MnMoV4 in P4/mmm by r²SCAN -> log moment slope with log volume 6.51, hydrostatic bulk modulus 127 GPa
Ga2Au2ZrMg in P-6m2 by r²SCAN -> resistivity times mean free path along worst axis 20.9 ×10⁻¹⁶ Ω m²
Cu4Zn5 in I4/mmm, under an applied pressure of 8 GPa by PBEsol -> volume 11.8 Å³/atom
Pd3Pt2Co in R32 by SevenNet-0 (machine-learned potential) -> elastic constant C44 43.56 GPa, Poisson's ratio (Hill average) 0.378, longitudinal speed of sound in a polycrystal 4.179 km/s, transverse speed of sound in a polycrystal 1.852 km/s, elastic Debye temperature 252.8 K
Au5Fe in C2/m by PBEsol+DMFT -> largest lasting moment of a d shell in the paramagnet 2.782 μB, largest instantaneous moment of a d shell 2.878 μB
E-phase NiTiSi by PBEsol -> volume 12.8 Å³/atom; vs lab value: volume = 13.19 Å³/atom (diffraction)
AgRb5PoO2 in P4/mmm by r²SCAN+rVV10 -> electron density of states mass 0.81 m_e, effective density of conduction states at 300 K 1.8e+19 per cm³, distance to the next conduction band 1.49 eV, hole mass 2.7 m_e, hole density of states mass 6.7 m_e, effective density of valence states at 300 K 4.3e+20 per cm³
film of cubic TaN(100) on cubic Ta(100) by r²SCAN+rVV10 -> work of separation 3.06 J/m², shortest distance across 2.19 Å, contact potential -0.79 eV
P2/c ScTaO4(010) on Cmcm CaSO4(010) by r²SCAN+rVV10 -> work of separation 0.787 J/m², shortest distance across 2.34 Å, interface dipole 0.116 eV
Pd3Ag2Au in P21/m by r²SCAN -> states at the Fermi level 0.52 per eV per atom
MnRh2Ge in P4/mmm by r²SCAN -> states at the Fermi level per eV per atom of its element (Rh 4d) 0.39, states at the Fermi level per eV per atom of its element (Mn 3d) 0.19, states at the Fermi level per eV per atom of its element (Ge 4s) 0.11, states at the Fermi level per eV per atom of its element (Ge 4p) 0.14
C26H32CaN2O14P2 in P-1 by r²SCAN+rVV10 -> volume 9.2 Å³/atom
V24Al7BO72 in P-1 by r²SCAN -> density 2.85 g/cm³, energy above competing phases 39 meV/atom, cohesive energy 5.94 eV/atom
B2PAs in P-4m2 by PBEsol -> lowest optical phonon at the zone centre (negative if imaginary) 245.5 cm⁻¹
Al2CuCo3 in P3m1 by EAM (force field) (remark: doubtful: it relaxed to a cell whose proportions differ from the given one's by over 8%) -> shear modulus (Hill average) 35.02 GPa, Young's modulus (Hill average) 92.91 GPa, elastic constant C11 147.2 GPa, elastic constant C12 64.68 GPa, elastic constant C13 51.97 GPa, elastic constant C33 172.2 GPa
C14H13Cl2NO2S in P-1 by r²SCAN+rVV10 -> energy of formation -0.16 eV/atom
Nb12Sn3Te in Pmmm by r²SCAN -> mean interband ε2 from 800 to 2500 nm 46
InCsSb in C2/m by r²SCAN+rVV10 -> mean Bader basin volume (Cs) 38.3 Å³, mean Bader basin volume (In) 30.1 Å³, mean Bader basin volume (Sb) 43.8 Å³
Ta4Li2O11 in R-3c, (01-12) facet by r²SCAN -> surface energy 1.08 J/m2
VC2O6 in P2_1/c by r²SCAN+U -> energy above hull 53 meV/atom, density 2.89 g/cm³
BaVMnP2 in C2 by MACE-MPA-0 (machine-learned potential) -> bulk modulus 67 GPa
CoBaF5 in C2/m by r²SCAN+U -> elastic constant (C11) 86.9 GPa, elastic constant (C12) 21.6 GPa, elastic constant (C13) 32.3 GPa, elastic constant (C22) 154 GPa, elastic constant (C23) 56.8 GPa, elastic constant (C33) 118 GPa
Cu4Te2SeCl in I-42m by r²SCAN+rVV10 -> density 5.93 g/cm³, energy above competing phases 34 meV/atom, cohesive energy 3.41 eV/atom, states at Fermi level 0.44 per eV per atom
MnSrO2I in Cmcm by r²SCAN with spin–orbit coupling -> magnetic anisotropy constant 0.89 MJ/m³, magnetic anisotropy energy 0.60 meV per magnetic atom